With r²SCAN, we obtain for BiAuO$_{2}$ in C2/c a formation energy of -0.72 eV atom⁻¹. With PET-MAD-S 1.6 (machine-learned potential), we obtain for Y$_{2}$Se$_{3}$ (yttrium sesquiselenide) in R-3c a second-order elastic constant C$_{44}$ of 25.65 GPa, a Poisson's ratio ν$_{H}$ in the Hill approximation of 0.341, a polycrystalline longitudinal sound velocity of 4.350 km s⁻¹, a v$_{t}$ (polycrystal) of 2.138 km s⁻¹ and a Debye temperature from elastic constants of 232.8 K. With r²SCAN, we obtain for Ti$_{2}$RuO$_{6}$ in Cmmm a formation energy of -2.58 eV atom⁻¹. Calculations on Ag$_{3}$NbTe$_{4}$ in P-43m with r²SCAN yield a powder d$_{eff}$ of 9.20 pm/V, a d$_{max}$ for E(2ω) ∥ E(ω) of 12.6 pm/V, an index of refraction (n) of 2.686 and a Miller's rule coefficient Δ of 0.038 pm/V. Calculations on CeAg2SnBr8 in P2/m with r2SCAN+rVV10 yield an occupation n_4d per Ag atom of 9.9, a normalized first moment of the occupied Ag 4d projected density of states about E$_{F}$ of -2.75 eV, an occupation n_5d per Ce atom of 1.7 and an occupation n_5s per Sn atom of 1.7. With BEEF-vdW, we obtain for Ga$_{13}$C$_{2}$ in R-3m a density of states within about 0.4 eV of the Fermi energy of 0.307 states/eV per atom. Calculations on the (101) surface of VPd$_{6}$In in P4/mmm (top layer half a layer of PdIn, then Pd) with r²SCAN yield a work function of 4.43 eV. Calculations on Mn on Li's site in LiCuO in I4/mmm with r2SCAN with HSE06 band edges yield a photoluminescence linewidth at room temperature for recombination of a valence-band hole with the defect in charge state 0 of 0.28 eV. Calculations on K$_{2}$RhAgH$_{6}$ in P-3m1 with r²SCAN yield an occupation n_3p per K atom of 6.0, a VBM-referenced center of mass of the occupied K 3p partial DOS of -13.17 eV, an occupation n_4d per Rh atom of 8.4, a VBM-referenced center of mass of the occupied Rh 4d partial DOS of -1.74 eV, an occupation n_4d per Ag atom of 9.9 and a VBM-referenced center of mass of the occupied Ag 4d partial DOS of -2.77 eV. Calculations on a freestanding sheet of TaWMo$_{3}$S$_{10}$ in Cm (layer number N = 1) with r2SCAN+D3(BJ) yield a mean nearest-neighbour distance of 2.407 Å, a z$_{max}$ − z$_{min}$ of the atomic positions of 3.121 Å, a cell parameter a of 3.212 Å and a lattice parameter b of 27.84 Å. With r2SCAN+rVV10, we obtain for a neutral vacancy on the Zn sublattice (VZn) in AgZn$_{2}$InTe$_{4}$ in I-42m (Zn-rich) a ΔE$_{f}$ without atomic relaxation of 2.41 eV and a variation of the total magnetic moment of 0.0 μB. Calculations on Hg$_{3}$VSe$_{2}$F$_{6}$ in C2/m with r2SCAN+U+rVV10 yield an energy above the convex hull of 0.0 meV/atom, a ρ$_{calc}$ of 7.42 g/cm^3 and a ΔE$_{f}$ with SOC of -1.885 eV atom⁻¹. With r2SCAN+U, we obtain for Sr2MnPdO6 in R-3 an occupation n_3d per Mn atom of 4.8, a VBM-referenced center of mass of the occupied Mn 3d partial DOS of -4.09 eV, an occupation n_4d per Pd atom of 7.8, a VBM-referenced center of mass of the occupied Pd 4d partial DOS of -3.97 eV, an occupation n_2p per O atom of 5.0 and a VBM-referenced center of mass of the occupied O 2p partial DOS of -2.41 eV. Calculations on an In-for-Ag substitution (InAg) in alpha-silver gallate (substituted fraction x = 1/13) with HISS yield a calculated widest gap in the density of states around E$_{F}$ of 2.154 eV and a calculated energy gap between occupied and unoccupied states of 2.154 eV. When undoped AgGaO2 (3-layer polytype, R-3m) is measured, the band gap is 2.5 eV (powder, diffuse reflectance). Calculations on Be$_{2}$SnSiAs$_{4}$ in I-4 with r²SCAN yield a shear modulus of 53.4 GPa, a Young's modulus E of 129 GPa, a transverse contraction ratio of 0.21, a ρ$_{calc}$ of 4.69 g/cm^3, a bulk modulus under hydrostatic loading of 74.9 GPa and a Ranganathan–Ostoja-Starzewski anisotropy index of 0.30. Calculations on YPd$_{2}$Al$_{4}$ in Pnma with r²SCAN yield a mean atomic volume of 17.3 Å³ per atom.